First-principles data

wurtzite zinc monosulfide, at 2.5 GPa
functional: GGA-PBEsol
effective mass of electrons: 0.18 m_e
experiment: ZnS (P63mc) at ambient pressure: electron mass = 0.28 m_e (experimental value quoted from Madelung's 1992 compilation)